strontium aluminosilicate (space group P$\bar{3}$, trigonal), keeping the BaAl$_{2}$Si$_{2}$O$_{8}$ lattice; HSE06+BSE; ground-state direct-exciton binding energy 1.006 eV; lowest bright exciton energy 5.533 eV; refractive index n at 589 nm with electron-hole interaction 1.651; vs measured: unstrained SrAl2Si2O8 (phase not stated): refractive index = 1.574 (at 589 nm, least principal value)
AlNbO4 (space group P2/c), -1% biaxial strain in the (100) plane; G0W0+BSE; ground-state direct-exciton binding energy 0.666 eV; lowest bright exciton energy 4.568 eV; refractive index n at 589 nm with electron-hole interaction 2.272
M'-yttrium orthotantalate (space group P2/c, monoclinic), biaxially strained by -2% in the (100) plane; HSE06+BSE; ground-state direct-exciton binding energy 1.105 eV; refractive index n at 589 nm with electron-hole interaction 2.200
potassium copper chloride KCuCl$_{2}$ (space group R$\bar{3}$m, rhombohedral), biaxially strained by +1% in the (0001) plane; HSE06+BSE; ground-state direct-exciton binding energy 2.652 eV; lowest bright exciton energy 3.747 eV
ZnBeIBr$_{3}$ (space group P1, triclinic); HSE06+BSE; ground-state direct-exciton binding energy 1.244 eV; lowest bright exciton energy 4.223 eV; refractive index n at 589 nm with electron-hole interaction 1.988
cesium potassium copper fluoride Cs$_{2}$KCuF$_{6}$ (space group Fm$\bar{3}$m, cubic), biaxially strained by -0.8% in the (111) plane; G0W0+BSE; ground-state direct-exciton binding energy 4.910 eV; lowest bright exciton energy 4.721 eV
calcium difluoride (space group Pnnm, orthorhombic); HSE06+BSE; ground-state direct-exciton binding energy 1.766 eV; refractive index n at 589 nm with electron-hole interaction 1.522; vs measured: CaF2 (Fm-3m): exciton binding energy = 1 eV (single crystal, from exciton peak to conduction band bottom, spectra accuracy about 0.6 eV, X-ray emission/quantum yield spectra), refractive index = 1.433 (powder, at 589 nm, grain immersion)
lithium mercury bromide Li$_{2}$HgBr$_{4}$ (space group I$\bar{4}$2m, tetragonal), pressure: 1.5 GPa; HSE06+BSE; ground-state direct-exciton binding energy 0.591 eV; lowest bright exciton energy 2.730 eV; refractive index n at 589 nm with electron-hole interaction 2.260
germanium disulphide (space group P3$_{1}$21, trigonal), biaxially strained by +1.5% in the (0001) plane; HSE06+BSE; ground-state direct-exciton binding energy 0.387 eV; lowest bright exciton energy 2.633 eV; refractive index n at 589 nm with electron-hole interaction 2.805; vs measured: unstrained GeS2 (amorphous): refractive index = 2.2 (at 589 nm)
Mg$_{4}$GeSiO$_{8}$ (space group P3m1, trigonal), keeping the Mg$_{4}$SnSiO$_{8}$ lattice; HSE06+BSE; ground-state direct-exciton binding energy 0.923 eV; refractive index n at 589 nm with electron-hole interaction 1.722
CsO$_{2}$Cl (space group C2/c, monoclinic); HSE06+BSE; ground-state direct-exciton binding energy 3.852 eV; lowest bright exciton energy 3.385 eV
potassium scandium selenide KScSe$_{2}$ (space group R$\bar{3}$m, rhombohedral); HSE06+BSE; ground-state direct-exciton binding energy 0.409 eV
PbCl4 (space group I-42m), at 3 GPa; HSE06+BSE; ground-state direct-exciton binding energy 0.782 eV; lowest bright exciton energy 2.118 eV
BaB$_{2}$F$_{8}$ (space group P$\bar{3}$m1, trigonal); HSE06+BSE; ground-state direct-exciton binding energy 1.720 eV; lowest bright exciton energy 8.553 eV; refractive index n at 589 nm with electron-hole interaction 1.435
indium aluminum selenide InAlSe$_{2}$ (space group P$\bar{1}$, triclinic), (010) surface, 5.0 Å thick film; HSE06+BSE; ground-state direct-exciton binding energy 0.792 eV; lowest bright exciton energy 1.590 eV
ZrO2 (space group Pbcn); HSE06+BSE; ground-state direct-exciton binding energy 0.487 eV; lowest bright exciton energy 5.495 eV; refractive index n at 589 nm with electron-hole interaction 2.248; vs measured: ZrO2 (phase not stated): refractive index = 2.2 (at 633 nm)
YK$_{2}$O$_{6}$I (space group Fm$\bar{3}$m, cubic), biaxially strained by +3% in the (001) plane; HSE06+BSE; ground-state direct-exciton binding energy 1.286 eV; refractive index n at 589 nm with electron-hole interaction 1.938
In$_{2}$TeS (space group R3m, rhombohedral), two-dimensional crystal, 1 layer thick; HSE06+BSE; ground-state direct-exciton binding energy 0.483 eV; lowest bright exciton energy 1.143 eV
RbSbO$_{2}$ (space group C2/c, monoclinic), keeping the CsSbO$_{2}$ lattice; HSE06+BSE; ground-state direct-exciton binding energy 1.022 eV
SrCaO2 (space group R-3m); HSE06+BSE; ground-state direct-exciton binding energy 0.575 eV; lowest bright exciton energy 4.594 eV; refractive index n at 589 nm with electron-hole interaction 1.973
As$_{2}$SO$_{2}$ (space group C2, monoclinic), biaxially strained by +3% in the (001) plane; HSE06+BSE; ground-state direct-exciton binding energy 0.771 eV; lowest bright exciton energy 3.207 eV; refractive index n at 589 nm with electron-hole interaction 2.397
scandium orthoniobate (space group Cmcm, orthorhombic); HSE06+BSE; ground-state direct-exciton binding energy 0.539 eV; reflectance R at λ = 589 nm 12.48 %; refractive index at 589 nm 2.093
Ac2O3 (space group P-3m1), -3% biaxial strain in the (0001) plane; HSE06+BSE; ground-state direct-exciton binding energy 0.491 eV; refractive index n at 589 nm with electron-hole interaction 2.183
CSe2 (space group P42/mnm); G0W0+BSE; ground-state direct-exciton binding energy 1.602 eV; lowest bright exciton energy 3.131 eV; refractive index n at 589 nm with electron-hole interaction 2.049
GdVO4 (space group I41/amd); HSE06+BSE (remark: doubtful); ground-state direct-exciton binding energy 1.352 eV; refractive index n at 589 nm with electron-hole interaction 2.150
CdI2-type silicon(IV) sulfide, uniaxial [11$\bar{2}$0] strain of +1%; HSE06+BSE; ground-state direct-exciton binding energy 0.337 eV
MgAs$_{2}$O$_{6}$ (space group P$\bar{3}$1m, trigonal); HSE06+BSE; ground-state direct-exciton binding energy 0.536 eV; lowest bright exciton energy 4.978 eV; refractive index n at 589 nm with electron-hole interaction 1.882
NaLiSO4 (space group I-4), on the lattice of NaLiSeO4; HSE06+BSE; ground-state direct-exciton binding energy 1.959 eV; refractive index n at 589 nm with electron-hole interaction 1.513; vs measured: unstrained NaLiSO4 (trigonal 3m, P31c): refractive index = 1.495 (along c)
Ca2SnF8 (space group C2/m), +1.5% shear strain between [010] and [001]; HSE06+BSE; ground-state direct-exciton binding energy 1.656 eV; lowest bright exciton energy 5.562 eV; refractive index n at 589 nm with electron-hole interaction 1.533
TiMg$_{2}$SiN$_{4}$ (space group Pmn2$_{1}$, orthorhombic), biaxially strained by +0.5% in the (001) plane; HSE06+BSE; ground-state direct-exciton binding energy 0.610 eV; refractive index n at 589 nm with electron-hole interaction 2.411
Be$_{2}$FrBO$_{3}$F$_{2}$ (space group R32, rhombohedral); HSE06+BSE; ground-state direct-exciton binding energy 0.926 eV; refractive index n at 589 nm with electron-hole interaction 1.592
Ba2SrWO6 (space group Fm-3m), on the lattice of Ba2CaWO6; G0W0+BSE; ground-state direct-exciton binding energy 0.808 eV; refractive index n at 589 nm with electron-hole interaction 2.186